DFT results

r2SCAN+D4 run on AlLi3SiO5 (No. 4) finished: mean atomic volume = 9.8 Å³ per atom [experimental value: AlLi3SiO5 (Pna21): volume = 9.91 Å³/atom (296 K, diffraction)]